{"formula": "Zr5S2Se8", "sg": "P-1", "case": "As dopant on a S site, 1 in 4", "xc": "HSE06+D3(BJ)", "calculated largest spacing between adjacent energy levels near the Fermi level [eV]": 0.639, "calculated HOMO-LUMO energy gap ΔE_HL [eV]": 0.000}
{"formula": "Na5CuN2", "sg": "I4/mmm", "case": "+0.5% uniaxial strain along [001]", "xc": "r2SCAN meta-GGA", "calculated E_gap [eV]": 0.00}
{"formula": "Nb2CrSi2", "sg": "P4/mbm", "xc": "r2SCAN meta-GGA", "R at λ = 450 nm [%]": 49, "R at λ = 550 nm [%]": 51, "R at λ = 633 nm [%]": 53, "R at λ = 650 nm [%]": 53}
{"formula": "β-BeO", "case": "+0.5% biaxial strain in the (001) plane", "lab value": "unstrained BeO (bromellite, P63mc): highest zone-centre phonon 1097 cm⁻¹ (Raman)", "xc": "DFT (PBEsol)", "remark": "without LO-TO splitting", "maximum zone-center phonon frequency (no LO-TO splitting) [cm-1]": 964}
{"formula": "NH4FeMo2O8", "sg": "Pnma", "xc": "r2SCAN+U", "average N Bader charge [e]": -1.15, "average H Bader charge [e]": 0.50, "average Fe Bader charge [e]": 2.04, "average Mo Bader charge [e]": 2.78, "average O Bader charge [e]": -1.06}
{"formula": "MgZn3O4", "sg": "Pmn2_1", "xc": "r2SCAN meta-GGA", "isochoric specific heat capacity (298 K) [J g⁻¹ K⁻¹]": 0.547}
{"formula": "Ba2LaCr2TaO8", "sg": "P4/mmm", "xc": "r2SCAN+U", "total magnetic moment per atom [μ_B/atom]": 0.00}
{"formula": "CoFe", "sg": "R-3m", "lab value": "CoFe (phase not stated): band gap 0 eV (metallic, no gap)", "xc": "HSE06 hybrid DFT", "calculated E_gap [eV]": 0.00}
{"formula": "SnGe4O9", "sg": "C2", "xc": "r2SCAN meta-GGA", "vib. free energy (50 K) [meV per atom]": 74, "vib. free energy (100 K) [meV per atom]": 72, "vib. free energy (200 K) [meV per atom]": 62, "vib. free energy (298 K) [meV per atom]": 46, "vib. free energy (600 K) [meV per atom]": -39, "vib. free energy (1000 K) [meV per atom]": -206}
{"formula": "Ba2SiF8", "sg": "C2/m", "xc": "DFT (PBEsol)", "wavenumber of the lowest-lying optical phonon at the Brillouin zone centre (negative if imaginary) [cm-1]": 59.31, "average ε_∞": 2.192, "direction-averaged n(0)": 1.481}
{"formula": "BaLaYSiO3N2", "sg": "Fmmm", "xc": "an estimate of Ce³⁺'s light (PBEsol ΔSCF and a learned potential's force constants, scaled to measurement)", "estimated Ce³⁺ 5d→4f emission energy [eV]": 1.96}
{"formula": "Zr3TiAs4", "sg": "P3m1", "case": "at 5 GPa", "xc": "r2SCAN meta-GGA", "relative change in volume ΔV/V_0 [%]": -3.652}
{"formula": "YCu2P2", "sg": "P-3m1", "xc": "DFT (PBEsol)", "average volume per atom [Å³/atom]": 16.3}
{"formula": "Ba2GaZrTe5", "sg": "Cmc2_1", "xc": "r2SCAN+rVV10", "remark": "metallic, and in good metals electrons carry most of the heat", "bulk-to-shear modulus ratio": 1.98, "speed of longitudinal sound waves [km/s]": 3.12, "shear wave velocity [km/s]": 1.71, "v_m [km/s]": 1.91, "characteristic Debye temperature Θ [K]": 175, "minimum lattice thermal conductivity κ_min [W m⁻¹ K⁻¹]": 0.35}
{"formula": "VRu3Ge2", "sg": "P-3m1", "case": "(11-20) face", "xc": "r2SCAN meta-GGA", "E_vac − E_F [eV]": 4.60}
{"formula": "SrIr4In8", "sg": "I4/mmm", "xc": "r2SCAN meta-GGA", "N(E_F) [per eV per atom]": 0.52}
{"formula": "ZnGeBr6", "sg": "C2/c", "xc": "r2SCAN meta-GGA", "total magnetic moment per atom [μ_B/atom]": 0.00}
{"formula": "SmCoGa2", "sg": "Cmmm", "xc": "r2SCAN meta-GGA", "remark": "4f moments left out", "maximum local magnetic moment [Bohr magnetons]": 1.30, "saturation magnetization [T]": 0.00, "magnitude of the spin polarization at the Fermi level [%]": 0.00, "energy by which FM order is favored over the best competing order [meV per magnetic atom]": -84}
{"formula": "PbGe(BO3)2", "sg": "R-3", "xc": "r2SCAN shifted to the HSE06 gap", "refractive index perpendicular to the c axis at 589 nm": 1.95, "index of refraction along c at a wavelength of 589 nm": 1.90}
{"formula": "P4/nmm BiOI(001) on F-43m GaAs(100)", "xc": "r2SCAN+rVV10", "interface separation energy [J/m²]": 0.337, "d_min (film–substrate) [Å]": 3.34}
{"formula": "C10H16B2Cl6P2", "sg": "Cmc2_1", "xc": "r2SCAN+rVV10", "electron effective mass along the b axis [m_e]": 1.7, "effective mass of electrons along the crystallographic a axis [m_e]": 6.9}
{"formula": "Ti4RhIr", "sg": "P4/mmm", "xc": "r2SCAN meta-GGA", "bulk modulus K [GPa]": 184}
{"formula": "NiAuAs4", "sg": "P2_1/c", "xc": "r2SCAN meta-GGA", "formation energy from the elements [eV per atom]": -0.13}
{"formula": "double perovskite Ba2SmSbO6", "case": "electrons as charge carriers", "xc": "HSE06 hybrid DFT", "maximum S²σ/τ at room temperature [×10¹⁰ W/(m K² s)]": 9.7, "maximum S²σ/τ at 600 K [×10¹⁰ W/(m K² s)]": 32, "maximum S²σ/τ at 900 K [×10¹⁰ W/(m K² s)]": 59}
{"formula": "Bi3AlTe6", "sg": "Cmc2_1", "xc": "r2SCAN+rVV10", "Te 5p PDOS per atom integrated over occupied states": 4.4, "centroid of the occupied Te 5p PDOS (E_VBM = 0) [eV]": -2.13}
{"formula": "NaAlSnO4", "sg": "I-4", "xc": "TM", "conduction-band effective mass [m_e]": 0.43}
{"formula": "CuAl3As2Se2", "sg": "P-4m2", "case": "Cu vacancy", "xc": "DD-RSH-CAM", "acceptor ionization energy (0/-) [eV]": 0.14, "trap depth E_c − E_t (0/-) [eV]": 2.30}
{"formula": "MgReN3", "sg": "Ama2", "xc": "r2SCAN meta-GGA", "total magnetic moment per atom [μ_B/atom]": 0.00}
{"formula": "BaVF6", "sg": "P-1", "xc": "r2SCAN+U shifted to the HSE06 gap", "direct-transition absorption onset at α = 1 × 10⁴ cm⁻¹ [eV]": 3.45, "calculated absorption edge offset above E_g [eV]": 0.16, "direct-transition absorption onset at α = 10 × 10⁴ cm⁻¹ [eV]": 6.19, "direct-transition absorption coefficient α(589 nm) [per μm]": 0.00, "photovoltaic efficiency limit of a 0.5 μm film from direct optical transitions [%]": 0.6}
{"formula": "KSc2F7", "sg": "Cmmm", "case": "holes", "xc": "r2SCAN with spin–orbit coupling", "remark": "The holes are so heavy that they may hop rather than move in bands, which the calculation assumes", "Seebeck coefficient α for a doping density of 1e+18/cm³ at 900 K [uV/K]": 924, "Seebeck coefficient α for a doping density of 1e+19/cm³ at 900 K [uV/K]": 726, "Seebeck coefficient α for a doping density of 1e+20/cm³ at 900 K [uV/K]": 527, "Seebeck coefficient α for a doping density of 1e+21/cm³ at 900 K [uV/K]": 328}
{"formula": "AcRhH6", "sg": "R-3m", "xc": "r2SCAN shifted to the HSE06 gap", "refractive index perpendicular to the c axis at 589 nm": 2.52, "index of refraction along c at a wavelength of 589 nm": 2.53}
{"formula": "Ti2CO", "sg": "I4_1/amd", "case": "(100) face", "xc": "r2SCAN meta-GGA", "remark": "on (100), N next to Ti, H to C", "final-state energy for NH3 dissociation onto adjacent sites (r2SCAN) [eV]": -0.18}